First-principles data

Measurements on Al2O3 (phase not stated) find a mean surface energy of 0.905 J/m² (face). Within r2SCAN meta-GGA, a theta-aluminum(III) oxide(20-1) slab (top layer Al, then O) is found to have a γ_surf of 1.41 J m-2. P63mc CdS(11-20) on I4/mmm Ca4P2O(001) was studied in r²SCAN+rVV10, where its ideal work of separation equals 0.87 J m-2, its shortest film–substrate distance equals 2.48 Å and its interface dipole equals 1.75 eV. intermetallic CaAg5Al7 (Imm2) was studied in r2SCAN meta-GGA, where its bulk modulus B equals 92 GPa. ordered PbSe0.25S0.75 (R-3m) was studied in r²SCAN+rVV10, where its number of electrons in occupied 6s states per Pb atom equals 1.9, its Pb 6s-band center vs. VBM (occupied states) equals -7.49 eV, its number of electrons in occupied 6p states per Pb atom equals 1.5, its number of electrons in occupied 4p states per Se atom equals 4.6, its Se 4p-band center vs. VBM (occupied states) equals -2.51 eV and its number of electrons in occupied 3p states per S atom equals 4.7. rubidium sodium vanadium selenide (Rb2NaVSe4) (Fddd) was studied in r²SCAN with spin–orbit coupling, where its spin splitting ΔE_VB equals 0.00 meV, its linear spin-splitting coefficient for holes equals 0.00 eV Å, its conduction-electron spin splitting equals 0.00 meV and its conduction-band spin-splitting coefficient α equals 0.00 eV Å. Within DFT (PBEsol), β′-AgZn is found to have a DOS near E_F (about ±0.2 eV) of 0.242 states/eV per atom and an avg. Fermi velocity v_F of 14.67 10⁵ m/s. ordered Cs0.5Rb0.5ZnP (P-3m1) was studied in DFT (PBEsol), where its lowest optical phonon frequency at Γ (imaginary shown as negative) equals 47.36 cm^-1. Within r²SCAN+rVV10, the cubic Fe(100)/rock-salt NiO(100) interface (remark: this method failed a lab check: work of separation) is found to have an ideal work of separation of 3.26 J m-2. When ScVO4 (I41/amd) is measured, the density is 3600 kg/m³. Within r2SCAN meta-GGA, scandium orthovanadate (ScVO4) (P2/c) is found to have a density ρ of 4.34 g cm⁻³, an energy relative to the most stable decomposition products of 57 meV per atom and a cohesive energy of 6.43 eV atom⁻¹. When NiAu2(NH3)2(CN)4 (C2/c) is measured, the volume is 14.01 Å³/atom (90 K, diffraction). Within r²SCAN+rVV10, NiAu2(NH3)2(CN)4 (C2/c) is found to have a mean atomic volume of 13.3 Å³/atom. Within r2SCAN meta-GGA, europium aluminum hydride (Eu2AlH7) (C2/c) is found to have a net magnetization of 1.40 μ_B/atom. rubidium lead gallium fluoride (RbPbGaF6) (P312) was studied in r2SCAN meta-GGA, where its formation energy relative to the convex hull equals 59 meV per atom, its cohesive energy equals 4.11 eV atom⁻¹, its density ρ equals 4.57 g cm⁻³ and its formation energy E_f calculated with spin–orbit coupling (SOC) equals -2.772 eV atom⁻¹. strontium magnesium nickel fluoride (SrMg2NiF8) (P2/m) (moments aligned in the same direction) was studied in r2SCAN meta-GGA, where its highest spin moment of any atom equals 1.731 μ_B. titanium iron nickel silicide (TiFeNiSi2) (I-4m2) was studied in MACE-MPA-0 (machine-learned potential), where its lowest optical phonon frequency at Γ (imaginary shown as negative) equals 149.7 cm^-1. copper sulfide (Cu5S4) (I-42m) was studied in r²SCAN+rVV10, where its modulus of elasticity in shear equals 29 GPa and its Young's modulus E equals 80 GPa. barium indium selenide (Ba5In2Se8) (Cmcm) (temperature: 300) was studied in Boltzmann equation in PET-MAD, on a structure that the potential relaxed and DFT didn't, where its Tr(κ_L)/3 at 300 K (BTE, ML interatomic potential) equals 0.81 W m⁻¹ K⁻¹, its κ_L along the highest-κ_L direction (BTE, MLIP, 300 K) equals 1.06 W m⁻¹ K⁻¹, its min. principal κ_L (300 K, BTE, MLIP) equals 0.60 W m⁻¹ K⁻¹, its lattice thermal conductivity anisotropy ratio κ_max/κ_min at 300 K (BTE, machine-learned potential) equals 1.78, its Tr(κ_L)/3 of the isotope-pure crystal at 300 K from the phonon Boltzmann equation with an ML interatomic potential equals 0.82 W m⁻¹ K⁻¹ and its average phonon linewidth-to-frequency ratio at 300 K from the Boltzmann transport equation with a machine-learned interatomic potential equals 2.68 %. CrTi2HfC2N2 (Cm) (Cm order with 58% unlike pairs) was studied in r2SCAN meta-GGA, where its mean atomic volume equals 10.3 Å³/atom. hexagonal Pr(0001) on hexagonal AlN(10-10) was studied in r²SCAN+rVV10 with HSE06 band edges (remark: this method failed a lab check: a barrier's change between two metals on one substrate; 4f levels left out), where its n-type barrier height equals 2.44 eV and its p-type barrier height equals 3.20 eV. Ag2AsPSe4 (P1) was studied in r²SCAN with spin–orbit coupling, where its thermopower S (undoped, best-conducting direction, 900 K) equals -124 μV K⁻¹, its zero-doping Seebeck coefficient at 900 K in the second most conductive principal direction equals -376 μV K⁻¹ and its intrinsic thermopower along the third most conductive direction at 900 K equals -137 μV K⁻¹. InAl3Sb4 (R3m) (on the lattice of GaAl3Sb4) was studied in HSE06 hybrid DFT, where its calculated band-gap energy equals 1.39 eV. Within HSE06 with spin–orbit coupling, holes in La3SnO6 (Cmc21) is found to have a Seebeck coefficient (1e+18 cm⁻³ doping, 900 K) of 2 μV K⁻¹, a Seebeck coefficient (1e+19 cm⁻³ doping, 900 K) of 2 μV K⁻¹, a Seebeck coefficient (1e+20 cm⁻³ doping, 900 K) of 3 μV K⁻¹ and a Seebeck coefficient (1e+21 cm⁻³ doping, 900 K) of -1 μV K⁻¹. intermetallic V3Cr4W5 (Imm2) was studied in BEEF-vdW, where its heat of formation equals -0.02 eV atom⁻¹. Within LAK, calcium gallium oxide (Ca2Ga2O5) (Fmmm) (remark: doubtful: it includes the strain energy of another functional's geometry) is found to have a heat of formation of -2.69 eV atom⁻¹. Within r²SCAN+rVV10, gamma-GaSe (R3m) is found to have a vibrational free energy F_vib at T = 50 K of 30 meV per atom, a vibrational free energy F_vib at T = 100 K of 25 meV per atom, a vibrational free energy F_vib at T = 200 K of 5 meV per atom, a vibrational free energy F_vib at T = 298 K of -26 meV per atom, a vibrational free energy F_vib at T = 600 K of -165 meV per atom and a vibrational free energy F_vib at T = 1000 K of -409 meV per atom. Cs3Te2OF10 (I4/mmm) was studied in r²SCAN shifted to the HSE06 gap, where its calculated absorption onset relative to the band gap equals 0.11 eV, its direct absorption edge (α = 10 μm⁻¹) equals 1.22 eV, its linear absorption coefficient (direct transitions, 589 nm) equals 0.00 per μm and its limiting efficiency of a 0.5-micrometre-thick solar cell based on the direct absorption spectrum equals 6.8 %. Within r²SCAN+rVV10, Tl3ThSb3Se8 (R-3m) is found to have an EFG tensor eigenvalue V_zz for Tl of -6.80 ×10²¹ V/m², a thallium electric field gradient (EFG) asymmetry parameter of 0.06, an EFG tensor eigenvalue V_zz for Th of 10.1 ×10²¹ V/m², a thorium electric field gradient (EFG) asymmetry parameter of 0.00, a Th quadrupolar coupling constant C_Q (absolute value) of 762 MHz and a Th NQR frequency ν_NQR (highest line) of 229 MHz. ordered Ba0.5Sr0.5CoO3 (P-6m2) was studied in r²SCAN+U shifted to the HSE06 gap, where its RI (long-wavelength limit) equals 2.34, its optical dielectric constant equals 5.49, its refractive index n (λ = 589 nm) equals 2.52, its birefringence in the long-wavelength limit equals 0.301, its birefringence Δn at 589 nm equals 0.393 and its direct absorption edge (α = 1 μm⁻¹) equals 2.86 eV. Within r2SCAN meta-GGA, InSbF6 (R-3) (at the lattice parameters of InAsF6) (remark: doubtful: two programs disagree under PBEsol) is found to have a calculated band-gap energy of 2.98 eV. lithium copper oxide (Li4Cu2O) (P4/nmm) was studied in r2SCAN meta-GGA, where its modulus of elasticity in shear equals 35 GPa and its Young's modulus E equals 91 GPa. CoNi5Ir (I4mm) was studied in PET-OMat-S (machine-learned potential), where its heat of formation equals 0.05 eV atom⁻¹. the hexagonal Pt2Ge(10-10)/hexagonal Tm(10-10) interface was studied in r²SCAN+rVV10, where its ideal work of separation equals 4.55 J m-2, its shortest film–substrate distance equals 2.63 Å and its Φ(Pt2Ge) − Φ(Tm) equals 1.61 eV. BaAuGe (P-6m2) was studied in r2SCAN meta-GGA, where its L* equals 80, its CIELAB red-green coordinate a* equals -11, its CIELAB b* equals 17 and its chroma in the CIE L*a*b* colour space equals 20.